First-principles data

| Compound | Space group | Functional | Result | expt. |
|---|---|---|---|---|
| YIn2AlN4 | I-4 | PBEsol | frequency of the lowest Γ-point optical mode (negative values denote imaginary frequencies) 132.0 1/cm; average high-frequency dielectric constant 6.816; orientation-averaged linear thermal expansion coefficient α$_{L}$(300 K) 3.450 ppm/°C; thermodynamic Grüneisen parameter γ$_{th}$ at 300 K 0.686; molar heat capacity at constant pressure and 300 K 151.36 J/(mol K); S_298.15 157.92 J/(mol K) | - |
| SnHfO$_{4}$ | #11 | r2SCAN | frequency of the lowest Γ-point optical mode (negative values denote imaginary frequencies) 75.96 1/cm; orientation-averaged linear thermal expansion coefficient α$_{L}$(300 K) 8.549 ppm/°C; thermodynamic Grüneisen parameter γ$_{th}$ at 300 K 1.540; molar heat capacity at constant pressure and 300 K 113.34 J/(mol K); S_298.15 114.24 J/(mol K) | - |
| half-Heusler SnCoTa | - | r2SCAN | frequency of the lowest Γ-point optical mode (negative values denote imaginary frequencies) 183.1 1/cm; orientation-averaged linear thermal expansion coefficient α$_{L}$(300 K) 6.566 ppm/°C; thermodynamic Grüneisen parameter γ$_{th}$ at 300 K 1.595; molar heat capacity at constant pressure and 300 K 70.23 J/(mol K); S_298.15 92.07 J/(mol K) | - |
| L12 trititanium aluminide (Ti3Al) | #221 | PBEsol | frequency of the lowest Γ-point optical mode (negative values denote imaginary frequencies) 216.7 1/cm; orientation-averaged linear thermal expansion coefficient α$_{L}$(300 K) 9.346 ppm/°C; thermodynamic Grüneisen parameter γ$_{th}$ at 300 K 1.390; molar heat capacity at constant pressure and 300 K 94.64 J/(mol K); S_298.15 107.44 J/(mol K) | Ti3Al (P63/mmc): linear thermal expansion coefficient 12 10⁻⁶/K (296 to 1273 K) |
| Ba2SrO3 | P-3m1 | PET-OMAD-S (machine-learned potential) | frequency of the lowest Γ-point optical mode (negative values denote imaginary frequencies) 51.45 1/cm; orientation-averaged linear thermal expansion coefficient α$_{L}$(300 K) 16.75 ppm/°C; CTE perpendicular to c at 300 K 11.44 ppm/°C; CTE ∥ c at 300 K 27.36 ppm/°C; thermodynamic Grüneisen parameter γ$_{th}$ at 300 K 1.905; molar heat capacity at constant pressure and 300 K 143.88 J/(mol K) | - |
| germanium oxide (GeO2) | #33 | PBEsol | frequency of the lowest Γ-point optical mode (negative values denote imaginary frequencies) 81.74 1/cm; orientation-averaged linear thermal expansion coefficient α$_{L}$(300 K) 7.474 ppm/°C; thermodynamic Grüneisen parameter γ$_{th}$ at 300 K 0.231; molar heat capacity at constant pressure and 300 K 53.52 J/(mol K); S_298.15 60.96 J/(mol K) | GeO2 (amorphous): linear thermal expansion coefficient 7 10⁻⁶/K, Grüneisen parameter 0.2 (293 K); GeO2 (phase not stated): heat capacity 12.45 cal/(mol K) (298 K), standard entropy 39.7 J/(mol K) (298 K) |
| GaBAsSb | #25 | PET-OMAD-S (machine-learned potential) | frequency of the lowest Γ-point optical mode (negative values denote imaginary frequencies) 93.36 1/cm; orientation-averaged linear thermal expansion coefficient α$_{L}$(300 K) 7.150 ppm/°C; thermodynamic Grüneisen parameter γ$_{th}$ at 300 K 0.949; molar heat capacity at constant pressure and 300 K 86.64 J/(mol K); S_298.15 110.28 J/(mol K) | - |
| InAlPBi | #115 | PBEsol | frequency of the lowest Γ-point optical mode (negative values denote imaginary frequencies) 29.00 1/cm; orientation-averaged linear thermal expansion coefficient α$_{L}$(300 K) 4.411 ppm/°C; thermodynamic Grüneisen parameter γ$_{th}$ at 300 K 0.520; molar heat capacity at constant pressure and 300 K 92.36 J/(mol K); S_298.15 145.36 J/(mol K) | - |
| selenium(IV) oxide (SeO2) | #19 | PET-OMAD-S (machine-learned potential) | frequency of the lowest Γ-point optical mode (negative values denote imaginary frequencies) 49.69 1/cm; orientation-averaged linear thermal expansion coefficient α$_{L}$(300 K) 37.26 ppm/°C; thermodynamic Grüneisen parameter γ$_{th}$ at 300 K 0.854; molar heat capacity at constant pressure and 300 K 59.91 J/(mol K); S_298.15 73.05 J/(mol K) | SeO2 (P42/mbc): heat capacity 13.937 cal/(mol K) (298 K); SeO2 (tetragonal, P42/mbc): standard entropy 66.7 J/(mol K) (298.15 K) |
| cadmium diphosphide (CdP2) | #98 | PBEsol | frequency of the lowest Γ-point optical mode (negative values denote imaginary frequencies) 60.57 1/cm; orientation-averaged linear thermal expansion coefficient α$_{L}$(300 K) 7.350 ppm/°C; thermodynamic Grüneisen parameter γ$_{th}$ at 300 K 0.696; molar heat capacity at constant pressure and 300 K 66.39 J/(mol K); S_298.15 91.38 J/(mol K) | CdP2 (P43212): heat capacity 68.19 J/(mol K) (300 K) |
| PdPtZr$_{2}$Si$_{2}$ | #31 | PBEsol | frequency of the lowest Γ-point optical mode (negative values denote imaginary frequencies) 89.20 1/cm; orientation-averaged linear thermal expansion coefficient α$_{L}$(300 K) 7.662 ppm/°C; thermodynamic Grüneisen parameter γ$_{th}$ at 300 K 1.863; molar heat capacity at constant pressure and 300 K 136.80 J/(mol K); S_298.15 168.84 J/(mol K) | - |
| InTi$_{3}$N | #221 | PBEsol | frequency of the lowest Γ-point optical mode (negative values denote imaginary frequencies) 171.1 1/cm; orientation-averaged linear thermal expansion coefficient α$_{L}$(300 K) 7.720 ppm/°C; thermodynamic Grüneisen parameter γ$_{th}$ at 300 K 1.578; molar heat capacity at constant pressure and 300 K 107.10 J/(mol K); S_298.15 125.15 J/(mol K) | - |
| AlIn$_{2}$Sc$_{3}$N$_{6}$ | #10 | PBEsol | frequency of the lowest Γ-point optical mode (negative values denote imaginary frequencies) 119.6 1/cm; orientation-averaged linear thermal expansion coefficient α$_{L}$(300 K) 9.502 ppm/°C; thermodynamic Grüneisen parameter γ$_{th}$ at 300 K 1.984; molar heat capacity at constant pressure and 300 K 240.6 J/(mol K); S_298.15 224.4 J/(mol K) | - |
| Zr2N2S | P-3m1 | PET-OMAD-S (machine-learned potential) | frequency of the lowest Γ-point optical mode (negative values denote imaginary frequencies) 160.3 1/cm; orientation-averaged linear thermal expansion coefficient α$_{L}$(300 K) 7.108 ppm/°C; CTE perpendicular to c at 300 K 5.877 ppm/°C; CTE ∥ c at 300 K 9.572 ppm/°C; thermodynamic Grüneisen parameter γ$_{th}$ at 300 K 1.515; molar heat capacity at constant pressure and 300 K 98.20 J/(mol K) | - |
| Ag$_{2}$SrBaSb$_{2}$ | #164 | PBEsol | frequency of the lowest Γ-point optical mode (negative values denote imaginary frequencies) 42.68 1/cm; orientation-averaged linear thermal expansion coefficient α$_{L}$(300 K) 13.98 ppm/°C; CTE perpendicular to c at 300 K 13.87 ppm/°C; CTE ∥ c at 300 K 14.22 ppm/°C; thermodynamic Grüneisen parameter γ$_{th}$ at 300 K 1.275; molar heat capacity at constant pressure and 300 K 148.98 J/(mol K) | - |
| SnSi3 | Fmm2 | r2SCAN | frequency of the lowest Γ-point optical mode (negative values denote imaginary frequencies) 107.6 1/cm; orientation-averaged linear thermal expansion coefficient α$_{L}$(300 K) 3.242 ppm/°C; thermodynamic Grüneisen parameter γ$_{th}$ at 300 K 0.488; molar heat capacity at constant pressure and 300 K 85.04 J/(mol K); S_298.15 100.92 J/(mol K) | - |
| lutetium orthoaluminate (LuAlO3) | #11 | PBEsol | frequency of the lowest Γ-point optical mode (negative values denote imaginary frequencies) 79.11 1/cm; orientation-averaged linear thermal expansion coefficient α$_{L}$(300 K) 4.075 ppm/°C; thermodynamic Grüneisen parameter γ$_{th}$ at 300 K 0.782; molar heat capacity at constant pressure and 300 K 91.40 J/(mol K); S_298.15 88.45 J/(mol K) | - |
| palladium diarsenide (PdAs2) | #15 | PET-OMAD-S (machine-learned potential) | frequency of the lowest Γ-point optical mode (negative values denote imaginary frequencies) 70.45 1/cm; orientation-averaged linear thermal expansion coefficient α$_{L}$(300 K) 5.550 ppm/°C; thermodynamic Grüneisen parameter γ$_{th}$ at 300 K 0.486; molar heat capacity at constant pressure and 300 K 70.08 J/(mol K); S_298.15 100.62 J/(mol K) | - |
| ScLaP$_{2}$ | #166 | PBEsol | frequency of the lowest Γ-point optical mode (negative values denote imaginary frequencies) 140.7 1/cm; orientation-averaged linear thermal expansion coefficient α$_{L}$(300 K) 9.040 ppm/°C; CTE perpendicular to c at 300 K 9.510 ppm/°C; CTE ∥ c at 300 K 8.101 ppm/°C; thermodynamic Grüneisen parameter γ$_{th}$ at 300 K 1.387; molar heat capacity at constant pressure and 300 K 93.04 J/(mol K) | - |
| WV | #67 | r2SCAN | frequency of the lowest Γ-point optical mode (negative values denote imaginary frequencies) 105.5 1/cm; orientation-averaged linear thermal expansion coefficient α$_{L}$(300 K) 5.606 ppm/°C; thermodynamic Grüneisen parameter γ$_{th}$ at 300 K 1.593; molar heat capacity at constant pressure and 300 K 47.54 J/(mol K); S_298.15 58.00 J/(mol K) | - |
| CdMgS$_{2}$ | #122 | PET-OMAD-S (machine-learned potential) | frequency of the lowest Γ-point optical mode (negative values denote imaginary frequencies) 61.81 1/cm; orientation-averaged linear thermal expansion coefficient α$_{L}$(300 K) 3.744 ppm/°C; thermodynamic Grüneisen parameter γ$_{th}$ at 300 K 0.410; molar heat capacity at constant pressure and 300 K 90.44 J/(mol K); S_298.15 126.68 J/(mol K) | - |
| arsenopyrite-type RuSbS | - | r2SCAN | frequency of the lowest Γ-point optical mode (negative values denote imaginary frequencies) 109.0 1/cm; orientation-averaged linear thermal expansion coefficient α$_{L}$(300 K) 6.640 ppm/°C; thermodynamic Grüneisen parameter γ$_{th}$ at 300 K 1.427; molar heat capacity at constant pressure and 300 K 67.44 J/(mol K); S_298.15 77.34 J/(mol K) | - |
| GaAl3P3As | Pmm2 | PET-OMAD-S (machine-learned potential) | frequency of the lowest Γ-point optical mode (negative values denote imaginary frequencies) 79.72 1/cm; orientation-averaged linear thermal expansion coefficient α$_{L}$(300 K) 3.361 ppm/°C; thermodynamic Grüneisen parameter γ$_{th}$ at 300 K 0.463; molar heat capacity at constant pressure and 300 K 171.44 J/(mol K); S_298.15 197.68 J/(mol K) | - |
| HfBaN$_{2}$ | #129 | PET-OMAD-S (machine-learned potential) | frequency of the lowest Γ-point optical mode (negative values denote imaginary frequencies) 59.61 1/cm; orientation-averaged linear thermal expansion coefficient α$_{L}$(300 K) 11.25 ppm/°C; thermodynamic Grüneisen parameter γ$_{th}$ at 300 K 1.839; molar heat capacity at constant pressure and 300 K 84.44 J/(mol K); S_298.15 113.60 J/(mol K) | - |